Compound  Space group  Case  Method  Average volume per atom [Å3/atom]  experimental value
Ta3Ru4Cu  Pmmm  -1% strain applied along the [001] axis  DFT (r2SCAN)  15.0  -
1T-MnTe2  P-3m1  -  HSE06+D3  24.6  MnTe2 (Pa-3): volume 27.89 Å³/atom (diffraction)
Sc2CoIr  Fm-3m  -  DFT (r2SCAN)  16.1  -
WCo2Pt  I4/mmm  at 5 GPa  DFT (PBEsol)  12.4  -